Crystal & Symmetry & Case & Functional & Result & measured \\
\hline
SrIn2H2 & P-3m1 & - & HSE & C$_{33}$ 47.55 GPa; C$_{44}$ 26.19 GPa; Hill-averaged Poisson ratio 0.201; polycrystalline longitudinal sound velocity 3.741 km/s; polycrystalline transverse sound velocity 2.289 km/s; θ$_{D}$ from elastic constants 278.4 K & - \\
monoclinic Cs$_{4}$AuH$_{2}$Cl & P2/m & - & HSE & calculated minimum direct band gap 2.89 eV; calculated band gap in the presence of spin-orbit coupling 2.84 eV; calculated SOC-corrected minimum direct gap 2.84 eV & - \\
trigonal KNaPH & P3m1 & (11$\bar{2}$0) face, 12.4 Å film & HSE & surface ionization potential (IP) 3.02 eV & - \\
xenotime thulium orthophosphate & - & - & MS2 & isotropic modulus of rigidity 71.4 GPa; effective isotropic Young modulus Y 186 GPa; isotropic Poisson's ratio 0.306; C$_{11}$ 286 GPa; C$_{12}$ 36.9 GPa; C$_{13}$ 113 GPa & Young's modulus = 162 GPa (polycrystal, 98% dense), Poisson's ratio = 0.303 (polycrystal, 98% dense) \\
rhombohedral K2Sn2O3 & R-3m & - & HSE & calculated minimum direct band gap 1.73 eV; calculated band gap in the presence of spin-orbit coupling 1.63 eV; calculated SOC-corrected minimum direct gap 1.63 eV & - \\
tetragonal lanthanum lithium fluoride (LaLi$_{5}$F$_{8}$) & I$\bar{4}$m2 & - & HSE & lowest zone-center optical phonon frequency (negative if imaginary) -41.74 1/cm & - \\
Mg4Ir7As6 & Im-3m & - & r²SCAN & T$_{c}$ using a Morel–Anderson pseudopotential μ* of 0.10 3.5 K; T$_{c}$ using a Morel–Anderson pseudopotential μ* of 0.16 1.6 K & - \\
tetragonal Sr3CoON2 & P4/mmm & evaluated at temperature T = 300 K & r²SCAN & ω at 50% κ$_{ph}$ accumulation 73 1/cm; ω at 90% κ$_{ph}$ accumulation 160 1/cm & - \\